LiFePHO5 (P-1, Z = 2, diffraction) was studied experimentally, and its conventional cell volume equals 175 Å³.
As measured, CrAg3ClO4 (P4/nmm, Z = 2, 293 K, diffraction) is found to have a conventional cell volume of 290 Å³.